Simulation summary

crystal, space group, case, method, remark, result, experiment
CaZrV2O8, I-4m2, absolute temperature 300 K, r2SCAN, -, a-axis lattice thermal conductivity of a single 100 nm grain 4.1 W m-1 K-1; b-axis κph within one 100 nm crystallite 4.1 W m-1 K-1; κL along c in a single 100 nm grain 5.8 W m-1 K-1, -
Li2UTi2S6, C2/m, -, r2SCAN, -, ΔHf -1.65 eV atom⁻¹, -
BaTe3O8, P42/m, -, r2SCAN+rVV10, -, maximum acousto-optic figure of merit M2 for longitudinal waves 9.60 10⁻¹⁵ s³/kg; Brillouin figure (n⁷p²/ρv)_max 94.9 10⁻⁹ m² s/kg; pressure dependence of the mean index of refraction d⟨n⟩/dP 2.12 10⁻³ per GPa; max. stress optical coefficient (SOC) 10.08 per TPa, -
RbSnF3, P21/c, -, r2SCAN, -, ΔHf -2.70 eV atom⁻¹, -
Dy3GaO6, Cmc21, -, r2SCAN, -, highest polar LO phonon frequency 687 cm^-1, -
PdTi4Te8, C2/m, -, r2SCAN, -, bulk modulus B0 46 GPa, -
Y4Co3Ga16, P4/mmm, -, r2SCAN, -, bulk resistivity at room temperature 26.0 micro-ohm cm, -
Ce3SbAs2, Immm, -, r2SCAN+rVV10, -, calculated density 6.46 g/cm^3; energy relative to the most stable decomposition products 27 meV atom⁻¹; cohesive energy per atom 5.23 eV atom⁻¹; electronic density of states at the Fermi level N(EF) 0.75 per eV per atom, -
CrCo3, P-6m2, -, OFR2, -, maximum local magnetic moment 1.62 μB; magnetic polarization J 0.78 T; spin polarization ratio at the Fermi energy (absolute value) 18 %; energy gain of the FM state over the most stable alternative spin configuration 69 meV per magnetic atom, -
UAgGa, P63/mmc, -, r2SCAN, -, DOS near EF (about ±0.2 eV) 0.712 states/eV per atom; spin polarization ratio near the Fermi energy 45.29 %; maximum spin magnetic moment on a single atom 2.572 μB, -
Ba2Ta2O7, Imma, holes, r2SCAN+SOC, -, Seebeck coefficient at 600 K and a carrier concentration of 1e+18 cm⁻³ 745 μV/K; Seebeck coefficient at 600 K and a carrier concentration of 1e+19 cm⁻³ 547 μV/K; Seebeck coefficient at 600 K and a carrier concentration of 1e+20 cm⁻³ 349 μV/K; Seebeck coefficient at 600 K and a carrier concentration of 1e+21 cm⁻³ 156 μV/K, -
alpha-Bi2O3, P21/c, on the r2SCAN structure, r2SCAN0, -, computed smallest direct gap 4.57 eV, "Bi2O3 (β, tetragonal, P-421c): band gap = 2.58 eV"
Ta2Pt3Se8, Pbam, tantalum vacancy (VTa), r2SCAN with HSE06 band edges, -, number of unpaired electrons (q = +1) 0.00; number of unpaired electrons (q = 0) 1; number of unpaired electrons (q = -1) 0.00, -
Zr4TaGa3, I4/mcm, -, r2SCAN, -, gallium 4p occupation number per atom 2.5; occupied Ga 4p band centre relative to EF -2.16 eV, -
Sr3NF3, P21/m, -, LDA, doubtful: it includes the strain energy of another functional's geometry, ΔHf -2.97 eV atom⁻¹, -
Ag2MgSnTe4, I-4, "temperature: 900, bands: hse06, carriers: electrons, doping: 19", perturbation theory (r2SCAN), -, AMSET input high-frequency relative permittivity 9.4, -
calcium carbonate, Ama2, -, r2SCAN, -, atomic volume 12.2 A^3/atom, "volume = 12.51 Å³/atom (293 K, diffraction)"
Cu2HgSnSe3S, Cm, holes, r2SCAN+SOC, "The undoped crystal's own electrons and holes change the coefficient by 10 μV/K or more up to 10¹⁹ per cm³ at 300 K, up to 10²⁰ at 600 K and up to 10²⁰ at 900 K, and the second set's often at heavier doping and lower temperature too. Those values, of which some even have their sign reversed, hang on the gap, and on giving electrons and holes the same relaxation time. r2SCAN can close a real gap. HSE06 gives these bands a gap of 0.40 eV", Seebeck coefficient at 300 K and a carrier concentration of 1e+18 cm⁻³ -44 μV/K; Seebeck coefficient at 300 K and a carrier concentration of 1e+19 cm⁻³ 98 μV/K; Seebeck coefficient at 300 K and a carrier concentration of 1e+20 cm⁻³ 174 μV/K; Seebeck coefficient at 300 K and a carrier concentration of 1e+21 cm⁻³ 63 μV/K, -
spinel Y2MgS4, Fd-3m, interstitial yttrium (Y(i)), r2SCAN with HSE06 band edges, further charges may be stable, "ZPL for capture of a valence-band hole (initial charge state +2) 2.13 eV; relaxation energy for hole capture in charge state +2 0.29 eV; mean phonon energy ħω for hole capture at q = +2 35 meV; Huang–Rhys factor (lower bound) for hole capture in the +2 charge state 8.3; classical activation barrier to radiationless hole capture at a centre of charge +2 2.87 eV; free-to-bound emission peak (radiative hole capture, initial q = +2) 1.84 eV", -
Gd5Si3 on 6H-SiC(000-1), -, -, r2SCAN, -, interface energy per unit area 1.48 J m⁻², -
Cs3AuI2, I4/mmm, -, N12, -, lowest ω_opt(Γ) (< 0 if imaginary) 16.17 cm^-1, -
CaB2C6, Amm2, -, r2SCAN, or more, splitting between the top two valence bands at the VBM 3.00 eV, -
AgScS2, P-3m1, -, r2SCAN, -, Bader volume averaged over Ag sites 18.3 Å3; Bader volume averaged over Sc sites 10.0 Å3; Bader volume averaged over S sites 24.4 Å3, -
Sr2BiGaS5, Cmc21, at 600 K, r2SCAN+rVV10, -, lattice contribution to the thermal conductivity 0.93 W m-1 K-1; κL (isotopically pure) 0.93 W m-1 K-1; polycrystalline lattice thermal conductivity (100 nm grain size) 0.81 W m-1 K-1; lattice thermal diffusivity αL 0.55 mm²/s; isochoric heat capacity per unit volume 1.68 MJ/(m³ K); heat-capacity-weighted anharmonic phonon linewidth as a percentage of frequency 5.6, -